DFT results

| Crystal | Space group | System | Theory | Remark | Theoretical energy band gap [eV] | expt. |
|---|---|---|---|---|---|---|
| calcium beryllium fluoride CaBeF$_4$ | I4$_1$/a | - | PBE0 | - | 11.13 | - |
| Se | R-3m | at 8 GPa | r²SCAN+D3(BJ) | - | 0.00 | Se (grey selenium) at ambient pressure: band gap 1.8 eV (300 K) |
| Ca$_4$GeN$_4$ | P$\bar{1}$ | - | DFT (r2SCAN) | - | 1.95 | - |
| Br$_2$PaS$_2$ | C2/m | - | hybrid DFT (HSE06) | - | 1.86 | - |
| zirconium ruthenium silicide ZrRu$_2$Si$_2$ | I4/mmm | (100) surface, thickness t = 6.1 Å | hybrid DFT (HSE06) | - | 0.00 | - |
| ordered BaTe$_{0.6}$S$_{0.2}$Se$_{0.2}$ | Cm | [001], [010] shear strain component = +5.4% | hybrid DFT (HSE06) | - | 2.29 | - |
| CdO$_7$S$_2$ | P$\bar{1}$ | fixed MgS$_2$O$_7$ cell | AM05 | - | 4.56 | - |
| Ba10Mo10O29 | P4/m | - | DFT (r2SCAN) | - | 0.00 | - |
| ZrS3 | P21/m | -2.25% uniaxial strain along [001] | GFN1-xTB (tight binding) | doubtful: it relaxed to a cell whose proportions differ from the given one's by over 8% | 1.03 | unstrained ZrS3 (P21/m): band gap 2.0 eV (roughly, at an unstated temperature) |
| W2Pt4Ni3 | C2/m | +2.4% uniaxial strain along [100] | hybrid DFT (HSE06) | - | 0.00 | - |
| ordered MgS$_{0.4}$Se$_{0.4}$Te$_{0.2}$ | R3m | - | HISS | - | 2.65 | - |
| cotunnite-type MnF2 | Pnma | - | hybrid DFT (HSE06) | - | 5.45 | MnF2 (rutile, P42/mnm): band gap 9.0 eV |
| AlB$_{15}$Se$_{16}$ | Cm | - | hybrid DFT (HSE06) | - | 2.61 | - |
| lithium cobalt oxide Li$_5$Co$_3$O$_8$ | C2/m | - | hybrid DFT (HSE06) | - | 2.27 | - |
| LiPaO3 | Pnma | - | hybrid DFT (HSE06) | - | 4.40 | - |
| S$_3$ScSeSiTl | P2$_1$ | - | hybrid DFT (HSE06) | - | 2.89 | - |
| RbLaW2O8 | C2/m | - | hybrid DFT (HSE06) | - | 5.22 | - |
| strontium copper oxide SrCuO$_2$ | Cmcm | +1% uniaxial deformation along [010] | HISS | doubtful | 1.52 | SrCuO2 (Cmcm): optical gap 1.42 eV (roughly, for light polarised along the Cu–O chains, at 300 K, by optical absorption and photoreflectance, on a single crystal) |
| ordered Mg$_{0.5}$Cd$_{0.25}$Hg$_{0.25}$Te | Pm | - | SOGGA | - | 0.75 | - |
| CGaLaScY | Pmmm | superlattice with a 1 + 1 repeat | DFT (r2SCAN) | - | 0.00 | - |
| ZrSn2S5Se | P3m1 | +1.6% biaxial strain in the (0001) plane, other dimensions held | SCAN+rVV10 | - | 1.16 | - |
| Cu5S4 | I-42m | - | r²SCAN+rVV10 | - | 0.00 | - |
| Na4PbSi2S6 | C2 | - | hybrid DFT (HSE06) | - | 3.07 | - |
| ordered GaTeI$_{0.5}$Cl$_{0.5}$ | Cm | - | hybrid DFT (HSE06) | - | 1.58 | - |